First-principles data

At the r²SCAN+U+rVV10 level, double perovskite Cs2NaFeCl6 shows a vibrational entropy (50 K) of 64 J/(mol K), a vibrational entropy (100 K) of 162 J/(mol K), a vibrational entropy (200 K) of 304 J/(mol K), a vibrational entropy (298 K) of 397 J/(mol K), a vibrational entropy (600 K) of 567 J/(mol K) and a vibrational entropy (1000 K) of 694 J/(mol K).

According to r2SCAN meta-GGA, Au1 Ga8 Zn2 [C2/m] has an energy above hull of 105 meV/atom, a cohesive energy of 2.60 eV/atom, a states at Fermi level of 0.28 per eV per atom, an unenhanced Sommerfeld coefficient of 7.2 mJ/(mol K²), a density of 7.20 g/cm³ and a formation energy with spin-orbit coupling of 0.036 eV/atom.

At the r²SCAN+rVV10, harmonic level, Ba1 Cd1 S4 Si1 [Ama2] shows a ratio of the lowest phonon gap's upper edge to its lower (1 if there is no gap) by r2SCAN of 1.11, a zero-point energy by r2SCAN of 40.9 meV per atom and a vibrational entropy at 298 K by r2SCAN of 222.6 J/(mol K).

According to r²SCAN+U, NiV11O18 [P1] has an energy above hull of 15 meV/atom, a states at Fermi level of 0.23 per eV per atom, an unenhanced Sommerfeld coefficient of 16.5 mJ/(mol K²) and a density of 4.98 g/cm³.

According to r2SCAN meta-GGA, C6 Nb5 Sc1 [C2/m] has an energy above hull of 0.0 meV/atom, a cohesive energy of 7.54 eV/atom, a states at Fermi level of 0.29 per eV per atom, an unenhanced Sommerfeld coefficient of 8.2 mJ/(mol K²) and a density of 7.08 g/cm³.

When BaTiO3 (P4mm) is measured, the linear thermal expansion coefficient is 15.7 10⁻⁶/K (single crystal, in the basal plane, 277 to 293 K), the heat capacity is 24.49 cal/(mol K) (298 K) and the standard entropy is 25.32 cal/(mol K) (298 K). According to r2SCAN meta-GGA, rhombohedral BaTiO3 [R3m] has a lowest optical phonon at the zone centre (negative if imaginary) of 171.0 cm⁻¹, a thermal expansion coefficient across the c axis at 300 K of 7.729 10⁻⁶/K, a heat capacity at constant pressure at 300 K of 101.20 J/(mol K) and an entropy at 298.15 K of 104.90 J/(mol K).

At the PBEsol+DMFT level, FeCo4Al5 [P4/mmm] shows an electronic heat capacity coefficient γ of 14.49 mJ/(mol K²).

At the PBEsol+DMFT level, In1 Lu2 Ni2 [P4/mbm] shows an electronic heat capacity coefficient γ of 6.820 mJ/(mol K²).

According to r²SCAN+rVV10, Ag1 Te6 Tl3 U2 [C2/m] has an energy above hull of 46 meV/atom, a cohesive energy of 3.74 eV/atom, a states at Fermi level of 0.19 per eV per atom, an unenhanced Sommerfeld coefficient of 5.4 mJ/(mol K²), a density of 8.07 g/cm³ and a formation energy with spin-orbit coupling of -0.604 eV/atom.

Measurements on In1 Pd2 U2 (P4/mbm) find a Sommerfeld coefficient of 393 mJ/(mol K²) (from the specific heat). According to r2SCAN meta-GGA, In1 Pd2 U2 [P4/mbm] has an energy above hull of 38 meV/atom, a cohesive energy of 4.76 eV/atom, a states at Fermi level of 0.97 per eV per atom, an unenhanced Sommerfeld coefficient of 11.50 mJ/(mol K²) and a density of 11.71 g/cm³.

According to r2SCAN meta-GGA, La3Rh7Cu2 [R-3m] has an energy above hull of 0.0 meV/atom, a cohesive energy of 5.36 eV/atom, a states at Fermi level of 0.64 per eV per atom, an unenhanced Sommerfeld coefficient of 18.2 mJ/(mol K²) and a density of 9.93 g/cm³.

At the HSE06, harmonic, at constant volume level, Ba4SrFeOs2O12 [C2/m] shows a harmonic heat capacity at 298 K by HSE06 of 408 J/(mol K).

At the r2SCAN meta-GGA level, Ag3 Mg1 Sn1 [Cmcm] shows an energy above hull of 44 meV/atom, a cohesive energy of 2.78 eV/atom, a states at Fermi level of 0.27 per eV per atom, an unenhanced Sommerfeld coefficient of 3.25 mJ/(mol K²), a density of 8.19 g/cm³ and a formation energy with spin-orbit coupling of -0.059 eV/atom.

According to r2SCAN meta-GGA, Y3Sc7 [C2/m] has an energy above hull of 85 meV/atom, a cohesive energy of 3.97 eV/atom, a states at Fermi level of 1.18 per eV per atom, an unenhanced Sommerfeld coefficient of 27.7 mJ/(mol K²) and a density of 3.47 g/cm³.

At the r²SCAN+U level, K2MnF5·H2O [P2_1/m] shows a vibrational entropy (50 K) of 32 J/(mol K), a vibrational entropy (100 K) of 92 J/(mol K), a vibrational entropy (200 K) of 197 J/(mol K), a vibrational entropy (298 K) of 276 J/(mol K), a vibrational entropy (600 K) of 434 J/(mol K) and a vibrational entropy (1000 K) of 560 J/(mol K).

According to r2SCAN meta-GGA, N2 Zr5 [C2/c] has an energy above hull of 17 meV/atom, a cohesive energy of 6.60 eV/atom, a states at Fermi level of 0.58 per eV per atom, an unenhanced Sommerfeld coefficient of 9.52 mJ/(mol K²) and a density of 6.62 g/cm³.

According to r²SCAN+U, Ce4 O12 Pu3 [P-1] has an energy above hull of 0.0 meV/atom, a states at Fermi level of 1.20 per eV per atom, an unenhanced Sommerfeld coefficient of 53.8 mJ/(mol K²), a density of 8.37 g/cm³ and a states at Fermi level with spin-orbit coupling of 1.15 per eV per atom.

According to PBEsol+DMFT, the (100) face of Mn3 Si1 [Pmmn] (8.2 Å film) has an electronic heat capacity coefficient γ of 34.860 mJ/(mol K²).

According to r2SCAN meta-GGA, Ga1 Ni4 Sc1 [F-43m] has an energy above hull of 19 meV/atom, a cohesive energy of 4.66 eV/atom, a states at Fermi level of 0.74 per eV per atom, an unenhanced Sommerfeld coefficient of 10.38 mJ/(mol K²) and a density of 7.71 g/cm³.

According to r2SCAN meta-GGA, CoPtSi [F-43m] has an energy above hull of 52 meV/atom, a cohesive energy of 5.52 eV/atom, a states at Fermi level of 0.39 per eV per atom, an unenhanced Sommerfeld coefficient of 2.79 mJ/(mol K²), a density of 11.31 g/cm³ and a formation energy with spin-orbit coupling of -0.479 eV/atom.

At the PBEsol+DMFT level, Al1 Ni1 Ru1 Ti1 [F-43m] shows an electronic heat capacity coefficient γ of 8.848 mJ/(mol K²).

At the PBEsol+DMFT level, Co2 Ni1 Pt6 [Fmmm] shows an electronic heat capacity coefficient γ of 136.89 mJ/(mol K²).

At the PBEsol+DMFT at 600 K with a fixed double counting level, Mn2 Ni1 Si3 [P2_12_12_1] (double counting: fixed, bands: pbesol, kelvin: 600) shows a magnetic ions' share of the states at the poorer edge of the gap by DMFT, taken as 0 if there is no gap or a wide band sets it of 0.00 % and an electronic heat capacity coefficient by DMFT of 24 mJ/(mol K²).

According to r2SCAN meta-GGA, Al1 N2 Zr3 [P6_3/mmc] has an energy above hull of 46 meV/atom, a cohesive energy of 6.48 eV/atom, a states at Fermi level of 0.39 per eV per atom, an unenhanced Sommerfeld coefficient of 5.46 mJ/(mol K²) and a density of 6.11 g/cm³.